Simulation summary

According to DFT-HSE06, K3TlPa2Te6 [C2/m] has a calculated band-gap energy of 1.35 eV.
At the DFT-HSE06 level, C16H22N8NiO10 [P-1] shows a calculated band-gap energy of 4.13 eV.
Measurements on PbBi2O6 (P-31m) find a band gap of 1.92 eV (PbSb2O6 type). According to r2SCAN+SOC, PbBi2O6 [P-31m] has a calculated band-gap energy of 0.69 eV.
According to DFT-HSE06, Yb(O2)F2 [C2/m] has a calculated band-gap energy of 2.37 eV.
According to DFT-r2SCAN, Zr6BiSb [Pm-3] has a calculated band-gap energy of 0.00 eV.
At the DFT-HSE06 level, scheelite calcium tungstate (+2% uniaxial deformation along [001], cell otherwise fixed) shows a calculated band-gap energy of 5.84 eV.
At the r2SCAN0 level, ZnIn2SnO6 [R3] (+2.4% uniaxial deformation along [0001], cell otherwise fixed) shows a calculated band-gap energy of 3.97 eV.
When Al2S3 (P61) is measured, the band gap is 4.1 eV. At the DFT-HSE06 level, aluminum sulfide [Cmc21] shows a calculated band-gap energy of 4.56 eV.
In experiments on LiTaO3 (R3c), the band gap is 4.71 eV (UV absorption edge). According to DFT-HSE06, LiTaO3 [P213] has a calculated band-gap energy of 5.17 eV.
At the rev-vdW-DF2 level, AgBr4 [C2/m] shows a calculated band-gap energy of 0.00 eV.
At the DFT-HSE06 level, Sr2PtSbN [P4/mmm] shows a calculated band-gap energy of 0.00 eV.
According to DFT-HSE06, Pb3ZnS3Se [P3m1] has a calculated band-gap energy of 1.56 eV.
According to DFT-PBEsol, Hf4ZrTiSn2 [I4/mmm] has a calculated band-gap energy of 0.00 eV.
At the DFT-r2SCAN level, Ti4CrGa3 [I4/mmm] shows a calculated band-gap energy of 0.00 eV.
According to DFT-r2SCAN, Nb3MnRu4 [Pmmm] has a calculated band-gap energy of 0.00 eV.
According to HSE06+D3(BJ), VNi2Te6 [C2/m] (at p = 6 GPa) has a calculated band-gap energy of 0.00 eV.
According to DFT-HSE06, YCrCl6 [C2] has a calculated band-gap energy of 4.03 eV.
According to DFT-HSE06, Cr(NH3)4ICl2 [C2/m] has a calculated band-gap energy of 4.11 eV.
At the DFT-HSE06 level, Ca2PtGe [P21/m] shows a calculated band-gap energy of 0.00 eV.
According to DFT-HSE06, a random mixed crystal of MgxMn1−xV2O4 (x = 0.75) [I41/a] has a calculated band-gap energy of 2.66 eV.
At the DD-RSH-CAM+SOC level, AuBiO2 [C2/m] shows a calculated band-gap energy of 2.13 eV.
According to DFT-HSE06, SrLuCo4Ge4 [Cmmm] has a calculated band-gap energy of 0.00 eV.
According to DFT-HSE06, K5Y2Si4O13F [P21/m] has a calculated band-gap energy of 6.17 eV.
According to r2SCANh, ZrRhAs [F-43m] has a calculated band-gap energy of 1.89 eV.
When bulk InSn (phase not stated) is measured, the band gap is 0 eV (a metal, no gap). According to DFT-HSE06, the (11-20) surface of InSn [P-6m2] (9.7 Å film) has a calculated band-gap energy of 0.00 eV.
According to DFT-HSE06, Rb2LaF6 [P-62m] has a calculated band-gap energy of 0.00 eV.
According to TASK, Al2TeSSe [Cc] has a calculated band-gap energy of 3.81 eV.
According to DFT-HSE06, YCuSnSe2S [Cmcm] has a calculated band-gap energy of 2.01 eV.
According to HSE06+D3(BJ), delta-Sb2Te ((10-10) biaxial strain, ε = -0.75%) has a calculated band-gap energy of 0.00 eV.
According to DFT-HSE06, Sb2OSe2 [C2/m] has a calculated band-gap energy of 1.42 eV.
According to DFT-HSE06, CuSbS [Pnma] has a calculated band-gap energy of 0.62 eV.
When PdSeS (alloy, Pbca) is measured, the band gap is 0.65 eV. According to DFT-HSE06, PdSeS [C2/m] has a calculated band-gap energy of 0.20 eV.